DFT results

compound; symmetry; measured; theory; ΔEf [eV per atom]
KAuO2; Pmmm; -; r2SCAN; -0.91
C14 TaMn2; -; formation enthalpy = -43 kJ/mol (by direct synthesis calorimetry); HSE06; 0.16
bismuth iron oxide BiFeO3; C2/m; -; r2SCAN+U; -1.52
silver aluminum fluoride AgAlF5; C2/c; -; r2SCAN; -2.75
Pb3(AsO4)2; R-3m; Pb3(AsO4)2 (phase not stated): formation enthalpy = -1780.2 kJ/mol (single crystal, 298.15 K); r2SCAN; -1.43
Rb4CmF10; P-1; -; r2SCAN; -2.80
neighborite (NaMgF3); -; formation enthalpy = -1716 kJ/mol (298 K); SCAN; -3.55
hafnium carbide Hf5C; R-3m; -; rev-vdW-DF2; -0.37
CuFeI4; I-4; -; r2SCAN+U+rVV10; -0.24
Fe5In3Si2; Cmcm; -; r2SCAN; 0.00
Zn4SnSiO8; F-43m; -; optB86b-vdW; -1.83
CsCl-type ScPd; -; formation enthalpy = -0.926 eV/atom; LDA; -0.92